compound	symmetry	system	theory	remark	result	experimental value
CdBrI	P3m1	two-dimensional structure, number of layers: 4	PBE+D3(BJ)	-	cleavage energy Ecl 0.23 J/m²	-
Na2CuAs	Cmcm	-	HSE06 hybrid DFT	-	theoretical Eg (direct) 1.39 eV	-
Co2PdBe2	I4/mmm	double counting: fixed, kelvin: 600	PBEsol+DMFT at 600 K with a fixed double counting, paramagnetic	-	gap in the paramagnetic DMFT spectral function 0.0 eV; DMFT mass renormalization 2.0; DMFT Sommerfeld coefficient Cel/T per formula unit 36.7 mJ/(mol K²); largest PM-state long-lived site magnetic moment along one axis calculated with DMFT 0.6 μB; largest equal-time local moment along one axis in DMFT 1.46 μB	-
Cs2PdC2	P-3m1	temperature: 300	PET-OMAD, anharmonic (SCPH) (on a structure that the potential relaxed and DFT didn't)	-	MLIP-based SCPH lowest static phonon frequency of the superlattice at 300 K 15 1/cm; lowest cell-doubling ω_static (SCPH, 300 K, MLIP) 21 1/cm; static ω(Γ) of the lowest optical mode, if IR-active, at T = 300 K (SCPH, MLIP) 25 1/cm; SCPH anharmonicity score at 300 K computed with a machine-learned interatomic potential 0.29; vibrational contribution to the free energy at 300 K by SCPH with a machine-learned force field (MLFF) -20.6 meV per atom; minimum T with no imaginary phonon modes (SCPH + MLIP) 0.0 K	-
Cd4Se3Te	Cm	-	HSEsol	-	theoretical Eg (direct) 1.287 eV	-
YRu2Si2	I4/mmm	-	DFT (PBEsol)	-	average volume per atom 16.3 Å3/atom	-
platinum	Fm-3m	-	BLYP	-	average volume per atom 16.7 Å3/atom	volume 15.09 Å³/atom (diffraction)
RbAu	Fm-3m	-	the Wannier-Mott model (on r2SCAN's masses and permittivity)	-	a_exc (Wannier-Mott) 8.9 Å; Wannier-Mott exciton binding energy 0.212 eV	-
LiPt2B2	I4/mmm	wavelength: 633, thickness: 10	DFT (PBEsol)	-	lowest plasma energy Ep over electric-field directions 4.46 eV; reflectance at 633 nm 48 %; −ε1/ε2 at 633 nm 0.00; perceptual lightness L* 72; a* 4; CIE b* -1	-
lithium manganese dioxide	I-42d	-	r2SCAN+U	-	theoretical Eg (direct) 1.28 eV	-
β-beryllium monoxide	-	-	DFT (PBEsol)	doubtful	direction-averaged CLTE at 300 K 4.292 ppm/K; Grüneisen parameter at 300 K 0.859	BeO (P63mc): linear thermal expansion coefficient 6.8 10⁻⁶/K (293 to 473 K); BeO (bromellite, P63mc): Grüneisen parameter 1.27 (298 K)
MgTe:Na (N_Na = 10^17.65 cm⁻³, T_growth = 680 °C, anion share = 1)	-	-	VASP (PBEsol)	in holes, at the solubility limit	log₁₀(doping limit/cm⁻³) 16.84	-
AlB2-type ZrB2	P6/mmm	-0.8% biaxial strain in the (11-20) plane	r2SCAN meta-GGA	-	ρ(300 K) 4.9 uOhm cm	unstrained ZrB2 (AlB2-type hexagonal, P6/mmm): resistivity 10 μΩ cm (ceramic, 300 K, four-probe ac resistivity)
YScInN3	Imm2	-	DFT-LDA	-	length of lattice vector a 3.286 Å; lattice constant b 4.657 Å; unit cell dimension c 9.746 Å; crystallographic density Dx 6.474 g/cm³; average distance from each atom to its closest neighbor 2.268 Å	-
HfNb8C8	P-31m	-	DFT (PBEsol)	-	crystallographic density Dx 8.46 g/cm³; density of states at the Fermi energy 0.25 per eV per atom	-
Sr2HgSn	Cmcm	-	r2SCAN with spin-orbit coupling	-	r²SCAN bandgap Eg with SOC 0.00 eV; topological Eg (r2SCAN) 0.00 eV	-
YAlGe	Cmcm	-	r2SCAN meta-GGA	-	crystallographic density Dx 5.15 g/cm³; decomposition energy (negative if stable) -28 meV per atom; atomisation energy per atom 4.59 eV atom⁻¹; density of states at the Fermi energy 0.26 per eV per atom	-
Tl4O	P-3m1	-	r2SCAN+rVV10	-	theoretical energy band gap 0.00 eV	-
BiNbHTe	R3m	-	r2SCAN meta-GGA	-	total magnetic moment per atom 0.12 μ_B/atom	-
ZrSi2N3	P-3m1	-	DFT (PBEsol)	-	theoretical energy band gap 0.00 eV	-
dimagnesium silicide	Fm-3m	ε_[001] = -3%, uniaxial	PET-OMat-S (machine-learned potential)	-	energy relative to the unstrained structure 6.788 meV per atom; uniaxial stress (tension positive) -3.321 GPa	-
rock-salt burnt lime	Fm-3m	-	DFT-LDA	-	modulus of rigidity (Hill average) 86.95 GPa; Young's modulus E in the Hill approximation 213.0 GPa; elastic stiffness c11 260.9 GPa; elastic stiffness c12 63.13 GPa; elastic stiffness c44 79.78 GPa; highest phonon frequency at q = 0 for the cell used in the calculation 393.1 1/cm	shear modulus 81.4 GPa (rock salt, 298 K, Hill average of single-crystal constants, ultrasonic pulse), Young's modulus 200 GPa (ceramic), C11 224 GPa (lime, single crystal, 298 K), C12 60 GPa (lime, single crystal, 298 K), C44 81 GPa (NaCl type, single crystal, 298 K, adiabatic)
VTi3Si2Ge2	Pmmm	-	PET-MAD-S 1.6 (machine-learned potential)	without LO-TO splitting	top zone-centre optical mode 393 1/cm	-
Ti2TaNbC4	P4/mmm	-	DFT (PBE)	-	ΔHf -0.81 eV atom⁻¹	-